DFT results

1. interface between crystalline MoVC2 and amorphous HfO2, with 4.5 interfacial O atoms per nm²: r²SCAN (remark: a learned potential made the glass; this method failed its lab check) metal gate effective work function 4.414 eV
2. orthorhombic Zn5ReHf6 in Cmmm, (100) slab: GGA-PBEsol surface energy σ 2.06 J/m2
3. hexagonal MoW3Te4Se4 in P-6m2: r2SCAN+rVV10 in-plane (ab) hole effective mass 0.55 m_0, mh* along c 7.9 m_0
4. body-centered tetragonal In(001)/monoclinic AsS2(100): r2SCAN+rVV10 with HSE06 band edges (remark: this method failed a lab check: a barrier's change between two metals on one substrate) n-type Schottky barrier 0.483 eV, p-type Schottky barrier 1.57 eV
5. tetragonal Sn8GeSi in I-4: r²SCAN minimum optical phonon frequency ω_min at the Γ point (imaginary modes negative) 57.07 cm-1
6. ScRhPd2 in P4/mmm: r²SCAN volume-normalised absorption cross-section of a small spherical particle in water over 400–700 nm 11 μm²/μm³, volume-normalised absorption cross-section of a small spherical particle in water over 700–1350 nm 5.8 μm²/μm³
7. NbMnRuZn in F-43m: r²SCAN optical reflectivity R at 450 nm 56 %, optical reflectivity R at 550 nm 57 %, optical reflectivity R at 633 nm 59 %, optical reflectivity R at 650 nm 59 %
8. ZrFe6Ge6 in Immm: r²SCAN V/N 13.9 A^3/atom [observed: ZrFe6Ge6 (P6/mmm): volume = 13.59 Å³/atom (diffraction)]
9. tetragonal Y8Ge5P in I-4: r²SCAN resistivity × MFP, worst axis 41.1 ×10⁻¹⁶ Ω m²
10. rhombohedral Ba2PI in R-3m: r2SCAN+rVV10 V/N 39.9 A^3/atom
11. tetragonal CsN3(110) on cubic SiC2N4(111): r2SCAN+rVV10 minimum interfacial distance 1.74 Å
12. triclinic K3Sb4O13B in P-1: r²SCAN electron effective mass m* along a direction tilted 14° from the reciprocal axis b* 0.41 m_0, electron effective mass at 22° from the a axis 0.44 m_0, electron mass 17° off the ab-plane normal 0.48 m_0
13. tetragonal PtRu2La5 in I4/mcm: r²SCAN CIELAB lightness L* 81, a* coordinate in CIELAB color space -1, CIE 1976 b* coordinate 3, CIELAB chroma 3
14. hexagonal RuMgY in P-62m: r²SCAN unscreened plasma frequency 2.89 eV, RMS Fermi velocity 3.35 ×10⁵ m/s, product of resistivity and mean free path 20.5 ×10⁻¹⁶ Ω m², min. plasma freq. 2.74 eV, ωp,max 3.16 eV, resistivity–mean free path product along the best axis 17.7 ×10⁻¹⁶ Ω m²
15. monoclinic RhSbP in P21/c, substitutional silicon impurity at the phosphorus site: HSE (0/-1) CTL above the VBM 0.00 eV, (0/-1) CTL below the CBM 0.73 eV
16. monoclinic Ta2NiMg2O8 in C2/c: r2SCAN+U rigidity modulus 74.4 GPa, E-modulus 193 GPa, Poisson ratio (ν) 0.30, mass density 6.96 g cm⁻³, bulk modulus (K) 158 GPa, universal anisotropy index A^U 0.21